Compound & Symmetry & Case & Theory & Volume [Å³/atom] & experimental value \\
\hline
cubic Ti$_{2}$TaRe & Fm$\bar{3}$m & - & r²SCAN & 16 & - \\
cubic CsAu (caesium auride) & Pm$\bar{3}$m & - & GGA-PBEsol & 36 & volume 38.71 Å³/atom (diffraction) \\
tetragonal GaAlP$_{2}$ & P$\bar{4}$m2 & - & GGA-PBEsol & 20 & - \\
rhombohedral KYTe$_{2}$ & R$\bar{3}$m & - & PET-OMAD-S (machine-learned potential) & 34 & - \\
Be & P63/mmc & - & SevenNet-l3i5 (machine-learned potential) & 8 & volume 8.11 Å³/atom (diffraction) \\
silver subfluoride (Ag$_{2}$F) & - & - & PET-MAD-S 1.6 (machine-learned potential) & 15 & volume 14.56 Å³/atom (diffraction) \\
P-aurous bromide & - & - & r²SCAN+rVV10 & 27 & volume 28.02 Å³/atom (diffraction) \\
α-GeTe & R3m & +3% biaxial strain in the (11-20) plane & RPBE & 31 & unstrained GeTe (Fm-3m): volume 26.81 Å³/atom (diffraction) \\
tetragonal BaAc$_{2}$PtO$_{5}$ & P4/mbm & - & r²SCAN & 17 & - \\
trigonal LaGaGe & P$\bar{3}$m1 & - & r²SCAN & 24 & - \\
AgSbSe2 & Cmc21 & - & r²SCAN+rVV10 & 26 & - \\
tetragonal Bi$_{2}$ScO$_{4}$Br & P4/mmm & - & r²SCAN & 16 & - \\
rhombohedral Mo$_{9}$Ge & R$\bar{3}$m & - & r²SCAN & 15 & - \\
KAuTe & P63/mmc & - & r²SCAN+rVV10 & 30 & volume 30.36 Å³/atom (diffraction) \\
UB2O6 & C2/c & - & HSE06+D3 & 13 & volume 12.85 Å³/atom (diffraction) \\
MgAl2Se4 & I-4 & - & r²SCAN+rVV10 & 25 & - \\